Calculated properties

| compound | symmetry | case | functional | remark | result | observed |
|---|---|---|---|---|---|---|
| MoCoRu2 | P4/mmm | - | r2SCAN | - | shortest Co–Ru bond length 2.65 Å; shortest Mo–Ru bond length 2.65 Å | - |
| ScSbSe3 | R3m | - | HSE06 | - | optical dielectric constant 11.4; refraction index 3.38; n_max − n_min 0.687; reflectivity below the band gap 0.295; α_e 23.6 Å³ per formula unit | - |
| K2S4SnSr | I-42m | - | PBEsol | - | min. optical phonon freq. at Γ (imag. as negative) 67.65 cm-1; mean high-frequency relative permittivity 4.792; polarization-averaged long-wavelength refractive index 2.189; optical anisotropy Δn (n_e − n_o) 0.080 | - |
| C13H9N3O2 | P2_1 | - | HSE06 | - | computed minimum direct band gap 2.79 eV; computed E_g^SOC 2.74 eV | - |
| InSnTe3 | C2/m | - | r2SCAN+rVV10 | - | bare intraband plasma frequency ħω_p 2.76 eV; minimum unscreened plasma energy over polarizations 1.52 eV; lowest plasmon frequency 14.94 eV; percentage of solar radiation absorbed by an opaque slab 55 %; daylight transmission at 10 nm thickness 25 %; hyperbolic window width 0.34 eV | - |
| KBaSb | F-43m | - | HSE06 | - | computed bandgap energy 1.78 eV | - |
| zirconium orthogermanate | I4_1/a | - | r2SCAN | - | scattering efficiency S of the strongest band at Raman shifts above 50 cm⁻¹ 129.0 10⁻⁹ per cm and steradian; Raman efficiency summed over all non-longitudinal modes above 50 cm⁻¹ 496.5 10⁻⁹ per cm and steradian; fraction of the total integrated Raman intensity in the strongest peak 26 %; ω_max(Γ) without LO-TO splitting 794 cm-1 | highest zone-centre phonon 802 cm⁻¹ (powder, Raman spectroscopy) |
| SiC(110) [F-43m] on top of BP(110) [F-43m] | - | - | r2SCAN+rVV10 | - | work of separation W_sep 4.86 J m⁻²; minimum interfacial distance 1.68 Å; interface dipole Δ -0.722 eV | - |
| Ir5TaZr6 | Cmmm | - | r2SCAN | - | imaginary part of the dielectric constant due to interband transitions at 0.5 eV 86; imaginary part of the dielectric constant due to interband transitions at 0.75 eV 58; imaginary part of the dielectric constant due to interband transitions at 1 eV 48; imaginary part of the dielectric constant due to interband transitions at 1.25 eV 40; imaginary part of the dielectric constant due to interband transitions at 1.5 eV 35; imaginary part of the dielectric constant due to interband transitions at 2 eV 25 | - |
| Be3HgS7Zn3 | R3m | - | PBEsol | - | effective mass of electrons 0.29 m0 | - |
| Cu2S4Ti | Imma | (101) surface plane, a half layer of S termination above Cu | r2SCAN | - | WF 5.80 eV | - |
| AgCrHfS4 | Imma | - | r2SCAN | - | B/G 2.91; longitudinal speed of sound 4.68 km/s; transverse speed of sound 2.27 km/s; mean sound speed 2.55 km/s; Debye temperature 278 K; κ_L,min 0.69 W m-1 K-1 | - |
| F5MoZn | C2/c | - | r2SCAN+U | elastically unstable | calculated density 4.44 g cm⁻³ | - |
| BCaGaO4 | Ccc2 | Mg on the Ga site (Mg_Ga), under the most favorable growth conditions for the defect | r2SCAN with HSE06 band edges | further charges may be stable | defect formation energy of the 0 charge state for E_F at the valence band edge 2.05 eV; defect formation energy of the -1 charge state for E_F at the valence band edge 4.24 eV | - |
| Ti2CSi | P63/mmc | - | r2SCAN | - | lattice parameter a 3.047 Å; c-axis lattice parameter 12.79 Å; calculated density 4.386 g cm⁻³; mean nearest-neighbour distance 2.257 Å; minimum distance from Si to its nearest neighbors 2.680 Å; first-shell Si bond distance (max.) 2.680 Å | a = 3.047, c = 12.804 Å (powder XRD) |
| bismuth orthoborate | R-3c | - | r2SCAN+rVV10 | - | shear modulus μ 45 GPa; Young's modulus 122 GPa | - |
| YPtGa2Al4 | P4/mmm | - | r2SCAN | - | Re ε_r at 633 nm wavelength 0.04; ε_2 at 633 nm 23 | - |
| AlCu2Pt4Zn | P4/mmm | (112) surface plane | r2SCAN | - | WF 5.04 eV | - |
| Ba3CaPt | Pm-3m | - | r2SCAN | - | reflectance trough wavelength 460 nm; dip reflectance 20 % | - |
| BaHg2 | Imma | at the lattice parameters of BaIn2 | SevenNet-l3i5 (machine-learned potential) | - | min. optical phonon freq. at Γ (imag. as negative) 15.90 cm-1 | - |
| MoSe6SnW | Cm | - | rVV10 | - | min. optical phonon freq. at Γ (imag. as negative) 33.64 cm-1 | - |
| Cu2InO4 | R-3m | double counting: following, bands: r2scan, kelvin: 600 | r2SCAN+DMFT at 600 K | - | resistivity change with the assumed scattering rate scaled by 0.1 72 % | - |
| strontium nickelate | Pnma | - | r2SCAN | - | calculated density 5.36 g cm⁻³; ΔE vs. competing phases -76 meV per atom; cohesive energy 4.95 eV/atom | - |
| AsAuSr | P-6m2 | - | AM05 | - | min. optical phonon freq. at Γ (imag. as negative) 49.76 cm-1 | - |